| crystal | space group | case | functional | remark | result | experiment |
|---|---|---|---|---|---|---|
| AlBP2 | R3m, #160 | - | DFT (PBEsol) | - | elastic Debye temperature 687.6 K | - |
| K2PtS | P-3m1, #164 | - | DFT (r2SCAN) | - | density 4.45 g/cm³; cohesive energy 3.34 eV/atom | - |
| Li2BaTiO4 | I-42m, #121 | - | hybrid DFT (HSE06) | - | energy of formation -2.74 eV per atom | - |
| titanium monoselenide | Pnma, #62 | Vac_Ti[0], 32-atom supercell | DFT (PBE) | - | density of states within about 0.4 eV of the Fermi level 0.727 states/eV per atom | - |
| phosphorus trioxide | P21/m, #11 | - | r2SCAN+D4 | - | density 2.42 g/cm³; energy above competing phases 193 meV/atom | density = 2.14 g/cm³ |
| W2CoB2 | Immm, #71 | - | DFT (r2SCAN) | - | net moment 0.00 μB per atom | - |
| TlTaKrCl6 | F-43m, #216 | - | evGW0 | - | calculated band gap 5.26 eV | - |
| CuB9N9I | P-6, #174 | - | hybrid DFT (HSE06) | - | calculated least direct gap 3.04 eV | - |
| indium selenide bromide | Pmmn, #59 | - | r2SCAN+rVV10 | - | volume 27.8 Å³ per atom | - |
| TiTaAl2 | P4/mmm | - | DFT (r2SCAN) | - | lowest optical phonon at the zone centre (negative if imaginary) 137.4 cm⁻¹; resistivity from phonons at 300 K (in the basal plane) 13.73 μΩ cm; resistivity from phonons at 300 K (along c) 15.97 μΩ cm; electron-phonon coupling constant λ 0.352; electrons' mean free path at 300 K 8.092 nm | - |
| rhombohedral copper scandium oxide | - | - | HSE03 | - | calculated band gap 3.36 eV | optical gap = 3.88 eV (3-layer polytype, powder, UV-vis absorption spectra) |
| W2IrPt | Pmm2, #25 | - | DFT (PBEsol) | without LO-TO splitting | top optical phonon 192 cm⁻¹ | - |
| CsKSe | Imma, #74 | - | DFT (PBE) | - | density 2.25 g/cm³; energy above competing phases 101 meV/atom; cohesive energy 2.40 eV/atom | - |
| MoRu2Al | P4/mmm, #123 | - | DFT (PBE) | - | energy of formation -0.27 eV per atom | - |
| ScYAl2N4 | R3m, #160 | keeping the ScInAl2N4 lattice | DFT (PBEsol) | - | mean distance to the nearest neighbour 2.134 Å; mean distance from the Y site to its 6 nearest neighbours 2.297 Å | - |
| HfZrNi2 | Amm2 | - | DFT (PBEsol) | - | volume 15.9 Å³ per atom | - |
| AlMo3 | P4/mmm | - | DFT (PBEsol) | - | lowest optical phonon at the zone centre (negative if imaginary) 153.5 cm⁻¹ | - |
| Sr2SiP4 | I-42d | - | r2SCAN+rVV10 | - | volume 23.6 Å³ per atom | - |
| PrZr3F15 | R3m, #160 | - | DFT (PBE) | - | density 4.14 g/cm³; energy above competing phases 4 meV/atom | - |
| Zn2AlSbN4 | I-4, #82 | - | DFT (r2SCAN) | - | density 5.72 g/cm³; energy above competing phases 30 meV/atom; cohesive energy 3.93 eV/atom | - |
| RbHg2AsBr2 | P-4m2, #115 | - | r2SCAN+rVV10 | - | net moment 0.00 μB per atom | - |
| Cd3AsAt3 | Pm, #6 | - | r2SCAN+rVV10 | - | calculated band gap 1.01 eV | - |
| hexagonal tungsten carbide | P-6m2, #187 | at a pressure of 5 GPa | PET-OMat-S (machine-learned potential) | - | lowest optical phonon at the zone centre (negative if imaginary) 582.9 cm⁻¹ | - |
| LaPtSn | F-43m, #216 | - | r2SCAN+rVV10 | - | density 9.43 g/cm³; cohesive energy 5.60 eV/atom; states at Fermi level 1.447 per eV per atom | - |